DFT results

r2SCAN run on SrBeGe in P6₃/mmc, no. 194 finished: atomic volume = 22.0 Å3/atom
RPBE run on ZnO in F-43m, at 15 GPa finished: atomic volume = 11.6 Å3/atom [measured: ZnO (P63mc) at ambient pressure: volume = 11.90 Å³/atom (298 K, diffraction)]
r2SCAN run on Na₂Ti(BO₃)₂ in R3̄, no. 148 finished: atomic volume = 10.2 Å3/atom
optB88-vdW run on half-Heusler lithium zinc phosphide finished: atomic volume = 16.0 Å3/atom [measured: volume = 16.08 Å³/atom (diffraction)]
PBEsol run on GeF2 in P212121 finished: atomic volume = 15.8 Å3/atom [measured: volume = 16.73 Å³/atom (diffraction)]
r2SCAN+rVV10 run on SrCd2As2 in P-3m1 finished: atomic volume = 25.4 Å3/atom
PET-OMat-S (machine-learned potential) run on O3-NaRhO₂ in R3̄m, no. 166, -1.5% (0001) biaxial strain finished: atomic volume = 10.9 Å3/atom [measured: unstrained NaRhO2 (R-3m): volume = 10.75 Å³/atom (diffraction)]
optB88-vdW run on WSiC₂ in P3m1, no. 156 finished: atomic volume = 11.8 Å3/atom
r2SCAN+D4 run on mercury(I) tungstate in C2/c, no. 15 finished: atomic volume = 16.1 Å3/atom
r2SCAN run on Li4ZnO3 in Imm2 finished: atomic volume = 9.3 Å3/atom
r2SCAN run on CsScO₂ in I4̄2d, no. 122 finished: atomic volume = 20.7 Å3/atom
r2SCAN+rVV10 run on α-rubidium azide in I4/mcm, no. 140 finished: atomic volume = 18.0 Å3/atom
PW91 run on LaPd₂ in P6/mmm, no. 191 finished: atomic volume = 22.9 Å3/atom
PET-OMAD-S (machine-learned potential) run on YAg₂Al in Fm3̄m, no. 225 finished: atomic volume = 19.1 Å3/atom
r2SCAN+rVV10 run on RbIBrCl in Cm finished: atomic volume = 36.3 Å3/atom
r2SCAN run on Rh₂CoAl in Fm3̄m, no. 225 finished: atomic volume = 13.0 Å3/atom
r2SCAN run on LiAlP₂S₆ in Fdd2, no. 43 finished: atomic volume = 21.9 Å3/atom
r2SCAN+U run on Li₃Ni₄NbO₈ in C2/m, no. 12 finished: atomic volume = 9.3 Å3/atom
rev-vdW-DF2 run on pilsenite (Bi₄Te₃) in R3̄m, no. 166 finished: atomic volume = 34.7 Å3/atom [measured: volume = 34.22 Å³/atom (diffraction)]
PBEsol run on K₃NaF₄ in Pm3̄m, no. 221 finished: atomic volume = 17.4 Å3/atom
PBEsol run on Pb₂SnSe₃ in I4/mmm, no. 139 finished: atomic volume = 27.7 Å3/atom
PET-MAD-S 1.6 (machine-learned potential) run on NaNbO2 in P63/mmc finished: atomic volume = 11.2 Å3/atom [measured: volume = 11.01 Å³/atom (diffraction)]
PBE run on rock-salt scandium monosulphide finished: atomic volume = 17.7 Å3/atom [measured: volume = 17.23 Å³/atom (diffraction)]
r2SCAN+rVV10 run on Ba₃Bi₂Te₂S₄ in R3̄m, no. 166 finished: atomic volume = 32.3 Å3/atom
r2SCAN+D4 run on silver hexafluorogermanate in P3̄1m, no. 162 finished: atomic volume = 13.8 Å3/atom
vdW-DF-cx run on gallium monosulfide in R3̄m, no. 166 finished: atomic volume = 21.6 Å3/atom [measured: GaS (P63/mmc): volume = 21.57 Å³/atom (diffraction)]
r2SCAN+U run on CoVO₃ in P1̄, no. 2 finished: atomic volume = 10.1 Å3/atom
r2SCAN+rVV10 run on Ba2Ca(O2)3 in Immm finished: atomic volume = 14.8 Å3/atom
r2SCAN+U run on Cs7Na5Ce4F24 in R3m finished: atomic volume = 19.5 Å3/atom
SevenNet-0 (machine-learned potential) run on ScAl2N3 in I-4m2, -1.5% uniaxial strain along [110] finished: atomic volume = 11.8 Å3/atom
r2SCAN run on InAlSnCl₆ in Pna2₁, no. 33 finished: atomic volume = 40.9 Å3/atom
PET-OMAD-S+D3(BJ) (machine-learned potential) run on zinc-blende BeS in F-43m, at 6 GPa finished: atomic volume = 13.0 Å3/atom